Calculated properties

HSE06 gives the C_{i}–Bi_{Si} pair in silicon (remark: the host may rearrange around Bi_Si–C_i(0)) a binding energy of the complex (neutral pair from neutral constituents, positive if bound) of 0.91 eV. r2SCAN+U gives IrScFeO6 in P-31c a formation energy relative to the convex hull of 99 meV atom⁻¹, a volumetric mass density of 6.61 g/cc and a DFT+SOC formation energy of -1.840 eV atom⁻¹. r²SCAN predicts that BaHoIO6 in P312 has a nearest-neighbour bond length d(I–O) of 1.89 Å, a nearest-neighbour bond length d(Ho–O) of 2.25 Å and a nearest-neighbour bond length d(Ba–O) of 2.72 Å. HSE06 gives Ba3Sb2O8 in R-3m a lowest optical-branch frequency at the BZ center (negative for an imaginary mode) of -60.03 cm⁻¹. Experimentally, Hg3Tl2S4 (C2/c) has an optical gap of 2.05 eV (at an unstated temperature). vdW-DF3-opt2 gives Hg3Tl2S4 in C2/c a theoretical E_gap of 1.38 eV. r²SCAN predicts that Sb-121 Moessbauer spectrometry of FrSbP2O8 in P-3 has an isomer shift at Sb nuclei (InSb standard) of 9.45 mm/s, a Sb Mössbauer quadrupole coupling constant e²qQ of 0.04 mm/s, an electric field gradient Vzz at Sb of -0.099 ×10²¹ V/m² and an electric field gradient asymmetry η at the antimony nucleus of 0.00. HSE06 predicts that a strontium hydroxide(101) slab in Pnma (top layer half a layer of O, then 2 H, from the bulk band edges) has a surface EA of 0.62 eV. r2SCAN+U predicts that MoSrAsO6 in P312 has an electric field gradient Vzz at O of 7.47 ×10²¹ V/m², an electric field gradient asymmetry η at the oxygen nucleus of 0.52, an absolute value of the nuclear quadrupole coupling constant of oxygen of 4.62 MHz and a highest zero-field quadrupole resonance frequency of the O nuclei of 1.32 MHz. rVV10 gives ScOBr in C2/m a formation energy of -3.00 eV atom⁻¹. LDA predicts that NbNi2 in P6/mmm (on the lattice of MoNi2) (remark: doubtful) has a lowest optical-branch frequency at the BZ center (negative for an imaginary mode) of -36.32 cm⁻¹. r2SCAN+rVV10 gives γ-magnesium silver antimonide a root-mean-square displacement of Mg along one axis at 298 K of 0.138 Å, a root-mean-square displacement of Ag along one axis at 298 K of 0.133 Å and a root-mean-square displacement of Sb along one axis at 298 K of 0.116 Å. r2SCAN+rVV10 predicts that NpPb2Cs3S6 in C2/m has a formation energy relative to the convex hull of 10 meV atom⁻¹, an E_coh of 3.95 eV atom⁻¹, a volumetric mass density of 5.62 g/cc and a DFT+SOC formation energy of -1.251 eV atom⁻¹. r²SCAN predicts that VTaC2 in R-3m has a reflectivity (450 nm) of 41 %, a reflectivity (550 nm) of 45 %, a reflectivity (633 nm) of 49 % and a reflectivity (650 nm) of 51 %. r²SCAN gives GaNi4Si7 in Cm a net magnetization of 0.00 μ_B/atom. HSE06 predicts that NdLaO2Te in I4mm (remark: 4f levels left out) has a theoretical E_gap of 2.51 eV. r²SCAN gives Sc3B4C in C2 a formation energy of -0.80 eV atom⁻¹.